DFT results

crystal, symmetry, case, theory, remark, result, experimental value
Sc4Ag3In, R-3m, -, DFT-r2SCAN, -, distance between the nearest scandium and silver atoms 2.90 Å; distance between the nearest scandium and indium atoms 3.02 Å, -
Lu5CN4, I4/mmm, -, DFT-r2SCAN, -, magnetic moment per atom 0.0 μB/atom, -
LiPbSb, P4/nmm, -, DFT-PBEsol, -, Hill-averaged shear modulus G_H 27.58 GPa; Young's modulus (Voigt–Reuss–Hill average) 67.74 GPa; elastic modulus C11 79.98 GPa; elastic modulus C12 29.65 GPa; elastic modulus C13 22.11 GPa, -
Ni5O6, C2/m, "double counting: following, bands: pbesol, kelvin: 600", PBEsol+DMFT at 600 K with no U on the anions, -, "spectral weight on magnetic ions normalised to the total at the poorer edge of the DMFT energy gap, assigned 0 if there is no gap or a broad band sets it 0.00 %", -
Rb2YScSe4, P2/m, -, r2SCAN+rVV10, -, formation energy per atom -1.9 eV per atom, -
AlSeF7, P3, -, DFT-r2SCAN, -, shear modulus of elasticity 17 GPa; E 34 GPa, -
In2S3, Cm, -, r2SCAN+rVV10, without LO-TO splitting, highest Γ-point phonon frequency 298 cm^-1, "In2S3 (beta, I41/amd): highest zone-centre phonon = 368 cm⁻¹ (300 K, Raman)"
ScHfRu, Amm2, -, DFT-r2SCAN, -, Sc 3d projected DOS at the Fermi level (states/eV per Sc atom) 0.56; Hf 5d projected DOS at the Fermi level (states/eV per Hf atom) 0.69; Ru 4d projected DOS at the Fermi level (states/eV per Ru atom) 0.24, -
GaN, P63/mmc, -, MACE-MPA-0 (machine-learned potential), -, atomic volume 10 Å^3/atom, GaN (P63mc): volume = 11.52 Å³/atom (diffraction)
(11-20) LaYSeS surface, R3m, film thickness 16.1 Å, DFT-HSE06, -, "near-Fermi-level density of states (DOS, window half-width ≈ 0.2 eV) 0.469 states/eV per atom", -
Ba4AgAu, C2/c, -, r2SCAN+rVV10, -, average Ba Bader charge 0.78 e; average Ag Bader charge -1.47 e; average Au Bader charge -1.66 e, -
Ba3Y2O6, Pbam, -, r2SCAN shifted to the HSE06 gap, -, photon energy at which the direct absorption coefficient reaches 1 μm⁻¹ 4.91 eV; calculated absorption onset energy minus bandgap 0.91 eV; photon energy at which the direct absorption coefficient reaches 10 μm⁻¹ 5.29 eV; α at 589 nm (direct transitions only) 0.00 per μm; photovoltaic efficiency limit of a 0.5 μm film from direct optical transitions 0.0 %, -